Compound & Space group & Case & Theory & Remark & Result & experiment \\
\hline
tetragonal KNaHgO2 & P4/nmm & - & r2SCAN & - & crystal density 4.64 g/cm^3; energy above the convex hull of competing phases 20 meV/atom; atomization energy per atom 2.80 eV atom⁻¹ & - \\
NaMgGa4 & P-6m2 & - & PBEsol, Reuss's bound at 300 K & - & PBEsol-calculated K_Reuss at 300 K 40 GPa & - \\
monoclinic CsMn2Bi2 & C2/m & - & r2SCAN & - & enthalpy of formation -0.26 eV atom⁻¹ & - \\
tetragonal KPdH2 & P4/mmm & - & r2SCAN & - & enthalpy of formation -0.27 eV atom⁻¹ & - \\
Cs3AgCl2 & P4/mmm & - & r2SCAN & - & computed energy band gap 1.19 eV & - \\
monoclinic CrO2 & C2/m & - & r²SCAN+U & - & volume per atom 10.0 Å³/atom & CrO2 (P42/mnm): volume = 9.50 Å³/atom (diffraction) \\
hexagonal VMo2P3 & P63/mmc & - & r2SCAN & - & crystal density 6.62 g/cm^3; energy above the convex hull of competing phases -1 meV/atom; atomization energy per atom 5.13 eV atom⁻¹; electronic DOS g(EF) 0.43 per eV per atom & - \\
rhombohedral MgB2C2 & R-3m & - & optB86b-vdW & - & crystal density 2.62 g/cm^3 & - \\
chalcopyrite CdGeAs2 & - & (110) facet, 6.4 Å film & PW91 & - & computed minimum vertical band gap 0.547 eV & bulk CdGeAs2 (chalcopyrite, I-42d): band gap = 0.53 eV (298 K) \\
antifluorite K2Se & Fm-3m & - & HSE06@PBE & - & computed minimum vertical band gap 3.070 eV & - \\
rhombohedral CsIn(SeO3)2 & R-3m & - & HSE06 & - & computed energy band gap 5.18 eV & - \\
K2GeAs2 & P-4m2 & - & r²SCAN+rVV10 & - & crystal density 3.67 g/cm^3; atomization energy per atom 2.67 eV atom⁻¹; electronic DOS g(EF) 0.37 per eV per atom & - \\
rhombohedral ordered Sc0.5Al0.5N & R3m & +1% uniaxial strain along [1-100] & r2SCAN & doubtful & electron band mass 1.66 m_e & - \\
demicheleite-(Cl) (BiSCl) & Pnma & - & HSE06 with spin-orbit coupling & - & computed energy band gap 1.88 eV & band gap = 1.89 eV (SbSI type) \\
2H-CuYO2 & - & - & PBEsol & - & Voigt–Reuss–Hill shear modulus 34.96 GPa; VRH-averaged elastic modulus E 96.10 GPa; C11 188.9 GPa; C12 68.43 GPa; C13 94.78 GPa & - \\
trigonal ordered GaP0.5As0.5 & P3m1 & - & PBEsol & - & C33 170.7 GPa; C44 38.13 GPa; Poisson's ratio from the Hill-averaged bulk and shear moduli 0.244; HV (empirical estimate) 7.121 GPa; speed of sound (longitudinal, polycrystalline) 5.402 km s⁻¹; S-wave velocity of the polycrystalline material 3.143 km s⁻¹ & - \\